Simulation summary

[PET-MAD-S 1.6 (machine-learned potential)] BaSrTe2 (space group P4/mmm): mean atomic volume = 40.7 Å3/atom
[r2SCAN] Nb12AuAl3 (space group Pmmm): mean atomic volume = 17.5 Å3/atom
[r2SCAN+U] LaCeBr5 (space group P2_1/m): mean atomic volume = 32.8 Å3/atom
[PET-MAD-S 1.6+D3(BJ) (machine-learned potential)] zincblende MgTe: mean atomic volume = 33.1 Å3/atom; vs measured: MgTe (P63mc): volume = 33.00 Å³/atom (diffraction)
[N12] Sn2Ge9C (space group P3m1): mean atomic volume = 22.9 Å3/atom
[MACE-MPA-0 (machine-learned potential)] Mn4C5 (space group I4/m): mean atomic volume = 8.3 Å3/atom
[PBEsol] TaN (space group P6_3/mmc): mean atomic volume = 10.6 Å3/atom; vs measured: volume = 9.89 Å³/atom (diffraction)
[r2SCAN] Mg3In2Sn (space group Cmmm): mean atomic volume = 23.3 Å3/atom
[r2SCAN] Pb3S2Te (space group C2/m), ordered variant in Immm: mean atomic volume = 29.4 Å3/atom
[PBEsol] FeGa2 (space group Fddd): mean atomic volume = 12.7 Å3/atom
[r2SCAN+D3(BJ)] HfH4 (space group C2/c), at 2 GPa: mean atomic volume = 6.3 Å3/atom
[PET-OMat-S (machine-learned potential)] Co2Al2Sn (space group P-3m1): mean atomic volume = 15.1 Å3/atom
[BEEF-vdW] half-Heusler MnPtSn (space group F-43m): mean atomic volume = 20.7 Å3/atom; vs measured: volume = 20.47 Å³/atom (diffraction)
[PBEsol] PbSn3Te4 (space group Cmmm): mean atomic volume = 31.7 Å3/atom
[r2SCAN] Zr3CuAl3Si2 (space group P-62m): mean atomic volume = 16.6 Å3/atom
[r2SCAN] NbNi8Pt3 (space group P3m1): mean atomic volume = 12.2 Å3/atom
[r2SCAN] BaRhPdGe2 (space group F222): mean atomic volume = 22.0 Å3/atom
[r2SCAN+rVV10] Mg5HgBr12 (space group C2/m): mean atomic volume = 27.1 Å3/atom
[r2SCAN+rVV10] YIn7N8 (space group P3m1): mean atomic volume = 15.8 Å3/atom
[r2SCAN] Zr10Al3Sb3 (space group P-62m): mean atomic volume = 21.7 Å3/atom
[PBEsol] Cs2MoO2S2 (space group C2/c): mean atomic volume = 28.2 Å3/atom
[r2SCAN] K3Zn2F9 (space group P-3m1): mean atomic volume = 14.2 Å3/atom
[PET-OMAD-S (machine-learned potential)] Y4SnWS2 (space group P2/m): mean atomic volume = 22.6 Å3/atom
[optB88-vdW] NaCl-type HgSe: mean atomic volume = 24.3 Å3/atom; vs measured: HgSe (F-43m): volume = 28.07 Å³/atom (diffraction)
[r2SCAN] KNa2LiRh2O6 (space group C2/m): mean atomic volume = 11.3 Å3/atom
[PET-OMat-S (machine-learned potential)] InB3PSb3 (space group Pmm2): mean atomic volume = 20.9 Å3/atom
[HSE06+D3(BJ)] C16H30Si2 (space group P-1), at 1.5 gigapascals: mean atomic volume = 8.0 Å3/atom; vs measured: C16H30Si2 (P-1) at ambient pressure: volume = 9.78 Å³/atom (178 K, diffraction)
[r2SCAN+rVV10] TlNpBr6 (space group C2/m): mean atomic volume = 35.4 Å3/atom
[r2SCAN] NaBaNdGe3O9 (space group P2_12_12_1): mean atomic volume = 14.8 Å3/atom; vs measured: volume = 14.76 Å³/atom (diffraction)
[PET-MAD-S 1.6 (machine-learned potential)] Li2LaLuTe4 (space group P2/m): mean atomic volume = 29.4 Å3/atom
[PBEsol] LaNi2Ga2 (space group I4/mmm): mean atomic volume = 17.1 Å3/atom
[r2SCAN] Mg6Ni16As7 (space group Fm-3m): mean atomic volume = 12.9 Å3/atom